DFT results

We ran PET-OMat-S (machine-learned potential) on ZrWCr4 (Pmma) and found that its volume is 14.0 Å³/atom.
We ran PBEsol on the hafnium zirconium ruthenium nitride Hf2ZrRuN4 (P4mm) and found that its density is 11.24 g/cm³, its mean distance to the nearest neighbour is 2.153 Å, its lattice constant a is 3.175 Å, its lattice constant c is 8.876 Å and its mean distance from the Ru site to its 6 nearest neighbours is 2.231 Å.
We ran HSE06 on the rubidium lithium cobalt oxide Rb2Li2CoO4 (P-1) and found that its calculated band gap is 3.25 eV.
We ran rev-vdW-DF2 on W2CrSe4Te2 (P3m1) (at 4 GPa) and found that its calculated band gap is 0.63 eV.
We ran r2SCAN+rVV10 with HSE06 band edges on a 4H SiC(10-10)/P63/mmc BaAgSb(10-10) heterostructure and found that its valence offset (film less substrate) is -2.01 eV and its conduction offset (film less substrate) is 0.777 eV.
When P63/mmc Ti(10-11) on R-3m MgB9N(0001) is calculated with r2SCAN+rVV10 with HSE06 band edges (remark: this method failed a lab check: a barrier's change between two metals on one substrate), the electron barrier is 0.84 eV and the hole barrier is 1.52 eV.
We ran r2SCAN on a configurationally random alloy of Ta0.75Zr2.25AlC2 (P63/mmc) and found that its energy of formation is -0.81 eV/atom.
We ran HSE06 on PbZrN2 (I-42d) and found that its calculated band gap is 0.69 eV.
We ran r2SCAN on HfZrCu3 (Cmcm) and found that its mean Bader basin volume (Hf) is 16.0 Å³, its mean Bader basin volume (Zr) is 14.7 Å³ and its mean Bader basin volume (Cu) is 16.3 Å³.
We ran r2SCAN on the (010) surface of SrAl2SiO3N2 (P212121) (ending in Sr over N (out of AlN), Al (out of AlN) and O) and found that its outer atoms move out from slab middle (Sr) is -0.35 Å.
We ran r2SCAN on the zirconium manganese arsenide ZrMnAs (P-62m) and found that its shear modulus is 78.6 GPa, its Young's modulus is 196 GPa, its Poisson ratio is 0.25, its density is 7.32 g/cm³, its hydrostatic bulk modulus is 128 GPa and its universal anisotropy index is 0.27.
We ran PBEsol on the rubidium silver hafnium sulfide Rb2Ag2HfS4 (C222) and found that its bulk modulus is 27 GPa.
We ran r2SCAN+rVV10 on amorphous Si54Na30Al16 oxide (remark: a learned potential made the glass) and found that its mean Born charge (Al) is 2.59 e, its mean Born charge (Na) is 1.09 e, its mean Born charge (O) is -1.62 e and its mean Born charge (Si) is 3.03 e.
We ran r2SCAN on InGa3P4 (R3m) and found that its lowest optical phonon at the zone centre (negative if imaginary) is 54.38 cm⁻¹.
We ran r2SCAN on ordered Mg0.5Cd0.5GeP2 (I-4) (at 300 K) and found that its lattice thermal conductivity within one 100 nm grain (a) is 5.2 W/(m K), its lattice thermal conductivity within one 100 nm grain (b) is 5.2 W/(m K) and its lattice thermal conductivity within one 100 nm grain (c) is 4.5 W/(m K).
When the scandium iridium boride ScIr3B2 (P6/mmm) is calculated with PBEsol, the volume is 12.8 Å³/atom.
We ran r2SCAN+rVV10 on a-Zr–Si–Te–O (10.7 at.% Zr, 5.7 at.% Si, 17 at.% Te and 66.7 at.% O) (remark: a learned potential made the glass) and found that its harmonic heat capacity (500 K) is 0.502 J/(g K) and its harmonic heat capacity (600 K) is 0.520 J/(g K).
When CaIrSi3 (I4mm) is calculated with r2SCAN, the calculated band gap is 0.00 eV. Experimentally, it has a band gap of 0 eV (a metal, no gap).
We ran r2SCAN+rVV10 on intermetallic CaIr4Bi12 (Im-3) and found that its mean Bader basin volume (Ca) is 17.0 Å³, its mean Bader basin volume (Ir) is 23.5 Å³ and its mean Bader basin volume (Bi) is 29.4 Å³.
When SrCo2V2O8 (strontium cobalt vanadate) (I41cd) is calculated with r2SCAN+U, the electron mass (in the ab plane) is 7.4 m_e and the electron mass (along c) is 13 m_e.
When the potassium gadolinium oxide KGdO2 (R-3m) is calculated with r2SCAN+U ΔSCF, scaled to measurement, the estimated energy of Ce³⁺'s lowest 4f-5d absorption is 2.36 eV.
When C10H20N2O2 (P-1) is calculated with r2SCAN+rVV10 shifted to the HSE06 gap, the onset of direct absorption at 1 per μm is 5.96 eV, the calculated onset above band gap is 0.03 eV, the onset of direct absorption at 10 per μm is 6.06 eV, the direct absorption at 589 nm is 0.00 per μm and the efficiency of an ideal solar cell 0.5 μm thick by direct absorption is 0.0 %.
We ran r2SCAN+U on Fe2GaO2(BO3) (Pbam) and found that its other spins edge below the valence band top is 0.28 eV and its other spins edge above the conduction band bottom is 0.13 eV.
When the MgS–ZnS0.6875Te0.3125 heterointerface, strained to ZnSe (001) is calculated with HSE06 + SOC, the calculated first layer's gap is 4.539 eV.